How well do first-principles methods describe rhombohedral Al4C3 (R-3m)?

### Density
| source | value | notes |
|---|---|---|
| DFT (PBE) | 2.93 g/cm³ | calculated |
| r2SCAN+rVV10 | 2.99 g/cm³ | calculated |
| rev-vdW-DF2 | 2.95 g/cm³ | calculated |
| r2SCANh | 3 g/cm³ | calculated |
| HSE06+D3 | 3.07 g/cm³ | calculated |
| r2SCAN+D4 | 3 g/cm³ | calculated |
| r2SCAN meta-GGA | 2.98 g/cm³ | calculated |
| PBE0 | 2.99 g/cm³ | calculated |
| DFT-LDA | 3.048 g/cm³ | calculated |
| revTPSS | 2.97 g/cm³ | calculated |
| DFT (PBEsol) | 2.973 g/cm³ | calculated |
| HSEsol | 3.02 g/cm³ | calculated |
| HSE06 hybrid DFT | 2.99 g/cm³ | calculated |
| experiment | 2.95 g/cm³ | D71 |
| experiment | 2.99 g/cm³ | theoretical density |
| experiment | 3 g/cm³ | X-ray density, X-ray diffraction |

### Volume
| source | value | notes |
|---|---|---|
| r2SCAN meta-GGA | 11.45 Å³/atom | calculated |
| DFT (PBEsol) | 11.48 Å³/atom | calculated |
| CHGNet 0.3.0 (machine-learned potential) | 11.65 Å³/atom | calculated |
| revPBE | 11.8 Å³/atom | calculated |
| PBE0 | 11.41 Å³/atom | calculated |
| DFT (PBE) | 11.65 Å³/atom | calculated |
| DFT-LDA | 11.2 Å³/atom | calculated |
| vdW-DF | 11.97 Å³/atom | calculated |
| MACE-MPA-0+D3(BJ) (machine-learned potential) | 11.39 Å³/atom | calculated |
| SevenNet-l3i5 (machine-learned potential) | 11.66 Å³/atom | calculated |
| r2SCAN+rVV10 | 11.42 Å³/atom | calculated |
| PET-MAD-S 1.6 (machine-learned potential) | 11.53 Å³/atom | calculated |
| HSE06 hybrid DFT | 11.42 Å³/atom | calculated |
| r2SCAN+D3(BJ) | 11.31 Å³/atom | calculated |
| experiment | 11.42 Å³/atom | diffraction |

### Heat capacity at 300 K
| source | value | notes |
|---|---|---|
| first-order quasi-harmonic phonons in HSE06 (with r2SCAN's k-mesh correction) | 115.5 J/(K mol Al4C3) | calculated |
| DFT (PBEsol) | 117 J/(K mol Al4C3) | calculated |
| PET-OMAD-S (machine-learned potential) | 118.4 J/(K mol Al4C3) | calculated |
| r2SCAN meta-GGA | 116.2 J/(K mol Al4C3) | calculated |
| experiment | 116.8 J/(mol K) | heat capacity, powder, 298.15 K, adiabatic calorimetry |